Q: What does DFT (r2SCAN) give for AgAlCd2Te4 (I-42m, tetragonal)?
A: The average volume per atom is 32.9 Å3/atom.

Task: estimate the DFT (r2SCAN) result for hexagonal perovskite barium nickelate (-2% biaxial strain in the (11-20) plane).
Answer: average volume per atom 12.9 Å3/atom
When unstrained BaNiO3 (P63/mmc) is measured, the volume is 13.20 Å³/atom (diffraction).

Task: estimate the GAM result for SSeY2 (R3m, rhombohedral).
Answer: average volume per atom 23.4 Å3/atom

Q: What does DFT (r2SCAN) give for BaAl2ZrO6 (P-1)?
A: The average volume per atom is 14.1 Å3/atom.

Task: estimate the DFT (r2SCAN) result for Y6Sn2ON (Fm-3m).
Answer: average volume per atom 21.8 Å3/atom

Task: estimate the r2SCAN+rVV10 result for Al2GeSiTe6 (R-3, rhombohedral).
Answer: average volume per atom 29.2 Å3/atom

Task: estimate the DFT (r2SCAN) result for CuScS2 (I-42d).
Answer: average volume per atom 20.9 Å3/atom
Experiment gives CuScS2 (P3m1) a volume of 18.40 Å³/atom (diffraction).

Q: What does DFT (r2SCAN) give for F5HgRb (C2/m, monoclinic)?
A: The average volume per atom is 18.2 Å3/atom.

Q: What does r2SCAN+D3(BJ) give for Nb3Si2 (P4/mbm, tetragonal)?
A: The average volume per atom is 15.6 Å3/atom.

Q: What does r2SCAN+rVV10 give for AcK2LaTe4 (P2/m, monoclinic)?
A: The average volume per atom is 39.6 Å3/atom.

Q: What does SevenNet-l3i5 (machine-learned potential) give for F6PdRb (R-3m, rhombohedral)?
A: The average volume per atom is 16.6 Å3/atom.

Task: estimate the PET-OMat-S (machine-learned potential) result for iron antimonate (FeSbO4) (I41md, tetragonal) (-1.2% biaxial strain in the (001) plane).
Answer: average volume per atom 11.3 Å3/atom